Q: What does PBE+D3(BJ) give for a sheet of PtSeTe (P3m1) (1 layer)?
A: The cleavage energy is 0.81 J m⁻².

Task: estimate the r2SCAN result for InZnEu (No. 194).
Answer: atomic volume 25.1 Å^3/atom

Task: estimate the r2SCAN result for V3Ni20B6 (Fm-3m).
Answer: calculated bandgap 0.00 eV

Q: What does VASP (PBEsol, Makov-Payne) give for threefold-coordinated oxygen vacancy adjacent to Ta and Sc in HfO2 at Δμ(O) = −1 eV?
A: The first-electron trap depth is 1.37 eV, the optical detrapping energy of the first captured electron is 2.48 eV, the U (correlation energy) is 0.192 eV and the binding energy E_bind is 0.574 eV.

Task: estimate the HSE06 result for Na3La3Sn2Se8 (C2).
Answer: formation energy from the elements -1.55 eV atom⁻¹

Task: estimate the r2SCAN result for Pt2La2Sb (No. 71).
Answer: density 10.66 g/cc, energy relative to competing phases 84 meV atom⁻¹, cohesion energy 5.58 eV atom⁻¹ and Fermi-level density of states 0.76 per eV per atom

Q: What does r2SCAN give for LaReN3 (R-3c)?
A: The magnetic moment is 0.00 μ_B/atom.

Q: What does SCAN give for Nb3In (Pm-3n)?
A: The near-Fermi-level density of states (DOS, window half-width ≈ 0.2 eV) is 1.443 states/eV per atom.

Q: What does GW (G0W0@PBE) give for zinc-blende ZnS (F-43m) (-3% biaxial strain in the (001) plane, other dimensions held)?
A: The calculated minimum direct band gap is 3.639 eV.
In the lab, unstrained ZnS (zincblende, F-43m) shows a band gap of 3.66 eV (300 K).

Task: estimate the r2SCAN result for a (111)-oriented surface of Cu2HfSc (No. 225).
Answer: specific surface energy 1.68 J m⁻²

Task: estimate the a calculation of effective masses (r2SCAN on HSE06's structure, without spin-orbit coupling) result for BiGeAsO6 (No. 149).
Answer: smallest principal effective mass of holes 0.42 m_e, maximum eigenvalue of the hole effective-mass tensor 0.78 m_e, splitting between the top two valence bands at the VBM 1.51 eV, closest approach in energy of the next band to the lowest conduction band in the vicinity of the CBM 1.15 eV and minimum energy spacing between the highest and second-highest valence bands near the band edge 1.33 eV

Task: estimate the PBEsol result for zinc-blende boron monophosphide (uniaxially strained by +1% along [111]).
Answer: cell length a 4.535 Å, density 2.976 g/cc, average nearest-neighbor distance 1.961 Å, minimum first-shell distance around B 1.961 Å, longest B–X distance (X = first-shell neighbor) 1.973 Å and mean transverse strain ε_trans -0.093 %
When unstrained BP (cubic, F-43m) is measured, the density is 2.9 g/cm³ (298 K). When unstrained BP (zincblende, F-43m) is measured, a = 4.538 Å (298 K).

Task: estimate the r2SCAN result for Ti2Pd4CaO13 (No. 2).
Answer: formation energy from the elements -1.46 eV atom⁻¹

Task: estimate the r2SCAN result for Ba2AgPH2 (P63/mmc).
Answer: calculated direct band gap 1.52 eV

Task: estimate the optB86b-vdW result for lutetium oxide iodide (No. 129).
Answer: atomic volume 22.6 Å^3/atom
Measurements on it find a volume of 22.80 Å³/atom (293 K, diffraction).

Q: What does r2SCAN+U give for spinel diiron nickel tetraoxide?
A: The highest magnetic moment on any atom is 4.00 μB, the magnetic polarization J is 1.24 T and the E(lowest non-FM order) − E(FM) is -59 meV per magnetic atom.
Measurements on NiFe2O4 (Fd-3m) find an ordered moment of 4.86 μB (inverse spinel, for Fe, tetrahedral A site, neutron diffraction) and a saturation magnetisation of 0.339 T (spinel, 298 K).

Q: What does PBEsol give for ZnSiN2 (R3m) (+4.5% biaxial strain in the (11-20) plane)?
A: The atomic volume is 11.1 Å^3/atom.

Q: What does r2SCAN give for NiMoWTi (No. 216)?
A: The wavenumber of the lowest-lying optical phonon at the Brillouin zone centre (negative if imaginary) is 146.0 cm-1, the λe-ph is 0.899 and the conduction-electron mean free path at 300 K is 1.550 nm.

Q: What does PBEsol, Reuss's bound at 300 K give for SnZr7 (No. 187)?
A: The bulk modulus in the Reuss approximation at 300 K calculated with the PBEsol functional is 100.1 GPa.

Task: estimate the r2SCAN result for AuBaGe (No. 42).
Answer: electron-phonon resistivity at 300 K along the direction of highest conductivity 66.34 μΩ-cm

Q: What does r2SCAN+rVV10 give for CrCaSiO4 (No. 22)?
A: The atomic volume is 11.7 Å^3/atom.

Q: What does SevenNet-0+D3(BJ) (machine-learned potential) give for a sheet of 1T-hafnium(IV) selenide (No. 164) (thickness of 4 layers)?
A: The cleavage energy is 0.47 J m⁻².

Task: estimate the r2SCAN result for Pt2NiZr (No. 139).
Answer: electrical resistivity of a square nanowire 8 nm wide at 300 K (r2SCAN) 30.8 μΩ-cm

Q: What does PBEsol give for RhAl2Cu3O6 (No. 12) (remark: doubtful)?
A: The mh* (harmonic average over directions) is 0.993 m_e.

Task: estimate the PBEsol result for W2NbCN2 (P3m1).
Answer: formation energy from the elements -0.57 eV atom⁻¹

Q: What does r2SCAN+rVV10 give for InKTe2 (No. 122)?
A: The density is 4.36 g/cc and the cohesion energy is 2.95 eV atom⁻¹.

Q: What does Boltzmann equation in PBEsol give for chalcopyrite CuBS2 (temperature: 300)?
A: The average lattice thermal conductivity at 300 K (PBEsol) is 12.5 W/m·K.

Q: What does r2SCAN give for Cu4CaP2 (No. 166)?
A: The magnetic moment is 0.00 μ_B/atom.

Q: What does r2SCAN+rVV10 give for MoTa2Zr (No. 225)?
A: The density is 12.67 g/cc, the energy relative to competing phases is 201 meV atom⁻¹, the cohesion energy is 7.08 eV atom⁻¹ and the Fermi-level density of states is 1.32 per eV per atom.

Q: What does r2SCAN give for Ga2Hg5Ge2Se11 (No. 1)?
A: The formation energy from the elements is -0.35 eV atom⁻¹.

Q: What does r2SCAN give for strontium squarate (No. 15)?
A: The atomic volume is 13.7 Å^3/atom.

Q: What does rVV10 give for MoNbSSe3 (No. 25)?
A: The calculated bandgap is 0.00 eV.